Computed values

O3-NaScO2 (R-3m, No. 166), at 2 GPa by HSEsol -> calculated smallest direct gap 6.562 eV
cubic ZnTe (F-43m, No. 216), at 4.5 GPa by GW (G₀W₀@PBE) -> calculated smallest direct gap 2.696 eV [experimental value: ZnTe (cubic, F-43m) at ambient pressure: band gap = 2.26 eV (300 K)]
monoclinic AuAlS3(010) (Cc, No. 9), 22.5 Å film by HSE06@PBE (remark: doubtful: the step to a band edge, which was taken from another method's bands, may not hold here) -> calculated smallest direct gap 1.056 eV
MoTe2, freestanding sheet, two layers, turned 180°, Te over Te by GGA-PBEsol -> calculated smallest direct gap 1.202 eV
zinc-blende GaP, -0.8% biaxial strain in the (001) plane by GW (G₀W₀@LDA) -> calculated smallest direct gap 2.713 eV [experimental value: unstrained GaP (zincblende, F-43m): smallest direct gap = 2.78 eV (300 K, at zone centre)]
zinc-blende GaAs (F-43m, No. 216), +2.25% shear strain between [110] and [001] by GGA-PBE (remark: doubtful: the gap is so narrow that the bands may be crossed or inverted) -> calculated smallest direct gap 0.060 eV [experimental value: unstrained GaAs (zincblende, F-43m): band gap = 1.43 eV]
tetragonal LiBGeO4 (I-4, No. 82), at 6 GPa by GGA-PBEsol -> calculated smallest direct gap 5.130 eV
wurtzite BP, +2.4% biaxial strain in the (11-20) plane by GW (G₀W₀@PBE) -> calculated smallest direct gap 3.283 eV [experimental value: BP (F-43m): smallest direct gap = 4.25 eV (film, photo- and electroreflectance)]
3R-CuGaO2, +1% biaxial strain in the (0001) plane by HSE -> calculated smallest direct gap 3.755 eV [experimental value: CuGaO2 (Pna21): optical gap = 1.47 eV (at an unstated temperature, by diffuse reflectance, on a powder)]
rhombohedral NaBiS2 (R-3m, No. 166) by r²SCAN+D3(BJ) -> calculated smallest direct gap 1.974 eV [experimental value: NaBiS2 (alloy, Fm-3m): band gap = 1.4 eV (nanostructure, optical absorption)]
3C-SiC (F-43m, No. 216), at 6 GPa by GW (G₀W₀@PBE) -> calculated smallest direct gap 5.677 eV [experimental value: SiC (3C, F-43m) at ambient pressure: smallest direct gap = 6.0 eV (298 K)]
w-BN (P63mc), -0.8% biaxial strain in the (11-20) plane by GW (G₀W₀@PBEsol) -> calculated smallest direct gap 10.30 eV [experimental value: BN (hexagonal (h-BN), P63/mmc): smallest direct gap = 6.4 eV (film, 300 K, photocurrent spectroscopy)]
rhombohedral ScBi2AlO6 (R3, No. 146) by HSE03 -> calculated smallest direct gap 2.546 eV
NaNbN2 (R-3m) by GGA-PBEsol -> calculated smallest direct gap 1.325 eV
corundum-type In2O3 (R-3c, No. 167) by GGA-PBE -> calculated smallest direct gap 0.892 eV [experimental value: In2O3 (cubic, Ia-3): band gap = 2.8 eV (direct)]
zinc-blende GaSb, -3% uniaxial strain along [001], other dimensions held by GGA-PBEsol (remark: doubtful: the gap is so narrow that the bands may be crossed or inverted) -> calculated smallest direct gap 0.109 eV [experimental value: unstrained GaSb (zincblende, F-43m): band gap = 0.81 eV (4 K)]
alpha-GeTe (R3m, No. 160), +2% biaxial strain in the (0001) plane by B3LYP -> calculated smallest direct gap 1.569 eV
cubic perovskite CsCaF3 (Pm-3m) by HSE -> calculated smallest direct gap 9.297 eV
orthorhombic MgSiN2, +2% uniaxial strain along [100], other dimensions held by GGA-PBE -> calculated smallest direct gap 4.218 eV [experimental value: MgSiN2 (Pna21): smallest direct gap = 6.35 eV (film, optical transmittance)]
rhombohedral AlBN2 (R3m, No. 160), -3% biaxial strain in the (11-20) plane, other dimensions held by PBE0@PBE -> calculated smallest direct gap 6.009 eV
CsCl-type CsBr by GGA-PBEsol -> calculated smallest direct gap 4.453 eV [experimental value: band gap = 7.3 eV]
rock-salt CaTe, +2% biaxial strain in the (001) plane by PBE+D3 -> calculated smallest direct gap 2.607 eV
trigonal ordered In0.5Sc0.5N (P3m1, No. 156) by HSE03 -> calculated smallest direct gap 2.294 eV
tetragonal Sc2AlN3 (I4/mmm, No. 139), +1.5% uniaxial strain along [001] by PBE0 -> calculated smallest direct gap 2.206 eV
Cu2O (Pn-3m), at 16 GPa by rSCAN -> calculated smallest direct gap 1.019 eV [experimental value: Cu2O (cuprite, Pn-3m) at ambient pressure: band gap = 2.0 eV]
AlSb, (110) slab, about 9 Å thick, with P for the outermost Sb by RPBE -> calculated smallest direct gap 0.840 eV
zinc-blende HgS by PBE0 -> calculated smallest direct gap 1.148 eV [experimental value: HgS (F-43m): optical gap = 0.54 eV (film, absorption edge from transmission and reflection)]
sulvanite-type Cu3TaSe4 (P-43m) by PBE0 -> calculated smallest direct gap 3.773 eV
B1 BaO by LDA -> calculated smallest direct gap 1.798 eV [experimental value: smallest direct gap = 3.98 eV (NaCl type, single crystal, 2 K, direct gap at X point)]
cotunnite HfO2, -0.75% biaxial strain in the (100) plane by LDA -> calculated smallest direct gap 3.184 eV [experimental value: unstrained HfO2 (monoclinic, P21/c): smallest direct gap = 5.61 eV (powder, 300 K, diffuse reflectance)]
double perovskite Ba2MgWO6 by BLYP -> calculated smallest direct gap 2.778 eV
tetragonal YSc2InN4 (P4mm, No. 99), -0.75% biaxial strain in the (001) plane by r²SCAN -> calculated smallest direct gap 0.794 eV